Computed values

Compound & Space group & System & measured & Theory & Remark & Result \\
\hline
C5H4P2O3Te2 & P-1 & - & - & PBEsol+D3 & - & me* 3.26 m_0 \\
Y2AgZn4Ga3 & P-4m2 & - & - & r²SCAN & - & Im ε_inter at ħω = 3 eV 15; Im ε_inter at ħω = 5 eV 7.8 \\
iodine pentafluoride (IF5) & Cmc21 & under 1 GPa & IF5 (C2/c) at ambient pressure: volume = 15.91 Å³/atom (diffraction) & HSE06+D3 & - & average volume per atom 15.7 Å^3/atom \\
Ca2AuSb & Amm2 & - & - & r2SCAN+rVV10 & - & plasma frequency 1.24 eV; Fermi velocity vF (rms) 2.21 ×10⁵ m/s; λ × ρ0 78.3 ×10⁻¹⁶ Ω m²; minimum unscreened plasma frequency 0.86 eV; maximum Drude plasma frequency 1.49 eV; best-axis ρλ 61.9 ×10⁻¹⁶ Ω m² \\
BaIrRhB2 & I-4m2 & - & - & SevenNet-l3i5 (machine-learned potential) & - & average volume per atom 18.0 Å^3/atom \\
CaMgAuAl & Cmc21 & - & - & r²SCAN & metallic, and in good metals electrons carry most of the heat & electronic thermal conductivity κe at 300 K estimated using the Wiedemann-Franz law 43 W/(m·K); Pugh's ductility index (B/G) 1.89; vl 4.24 km/s; shear sound velocity 2.36 km/s; Debye sound velocity vD 2.63 km/s; Debye temperature TD 280 K; amorphous limit of the lattice thermal conductivity 0.64 W/(m·K) \\
Ti3Ag in contact with a-ZrO2 & - & - & - & r²SCAN & a learned potential made the glass & separated-electrode WF 3.58 eV; unrelaxed W_sep 3.54 J m-2 \\
(10-10)-oriented HfTiGe surface & P-62m & 12.1 Å thick film & - & GGA-PBEsol & - & electronic density of states near the Fermi level (within about 0.2 eV) 0.930 states/eV per atom \\